First-principles data

Sr4Al6O12Se [I-43m] was studied in an estimate of Ce³⁺'s light (r²SCAN+U ΔSCF and a learned potential's force constants, scaled to measurement), where its estimated energy of Ce³⁺'s 5d-4f emission equals 3.66 eV.
Within an estimate of Ce³⁺'s light (PBEsol ΔSCF and a learned potential's force constants, scaled to measurement), monoclinic CaYBO6C [P2/c, No. 13] (site: Ca) is found to have an estimated energy of Ce³⁺'s 5d-4f emission of 3.24 eV.
tetragonal Al11Sc8La12BO48 [I-4, No. 82] (site: La1) was studied in an estimate of Ce³⁺'s light (PBEsol ΔSCF and a learned potential's force constants, scaled to measurement), where its estimated energy of Ce³⁺'s 5d-4f emission equals 1.85 eV.